Calculated properties

KLuO2 (R-3m) by DFT-HSE06 => theoretical E<sub>gap</sub> 5.45 eV
orthorhombic SiO<sub>2</sub> (Ama2), under biaxial strain of +2% in the (100) plane by WC => volume per atom 16.1 Å3/atom [experiment: unstrained SiO2 (P3221): volume = 12.57 Å³/atom (diffraction)]
fluorite-type PtSn2 (Fm-3m) by DFT-r2SCAN => formation energy per atom -0.44 eV atom⁻¹
tetragonal calcium nickel phosphide CaNi<sub>2</sub>P<sub>2</sub> (I4/mmm), in the YNi<sub>2</sub>P<sub>2</sub> lattice by DFT (LDA) => density of states N(E) averaged over approximately E<sub>F</sub> ± 0.2 eV 0.428 states/eV per atom
tetragonal NbZr<sub>2</sub>CN<sub>2</sub> (I4mm) by MACE-MPA-0 (machine-learned potential) => B<sub>0</sub> 264 GPa
NdTa3S6 (P6322) by DFT-PBE => formation energy per atom -1.38 eV atom⁻¹
cubic FeCoBe<sub>4</sub> intermetallic (F-43m) by DFT-r2SCAN => formation energy per atom -0.23 eV atom⁻¹
TiW2Al (P4/mmm) by DFT-PBEsol => length of lattice vector a 3.303 Å, lattice constant c 5.658 Å, theoretical density 11.91 g/cm³, nearest-neighbor distance averaged over all atoms 2.663 Å
Cu3Au-type Pt<sub>3</sub>Pb (221) by DFT-r2SCAN => surface energy 1.15 J/m^2
trigonal magnesium aluminum selenide MgAl<sub>2</sub>Se<sub>4</sub> (P-3m1) by r2SCAN+rVV10 => theoretical minimum direct band gap 1.75 eV
rhombohedral Ca<sub>3</sub>B<sub>2</sub>N<sub>4</sub> (R-3m) by DFT-r2SCAN => formation energy per atom -1.35 eV atom⁻¹ [experiment: Ca3B2N4 (phase not stated): formation enthalpy = -1062.1 kJ/mol (298 K, oxide melt solution calorimetry)]
hexagonal tungsten ruthenium boride WRu<sub>4</sub>B<sub>7</sub> (P-6m2) by DFT-r2SCAN => volume per atom 9.6 Å3/atom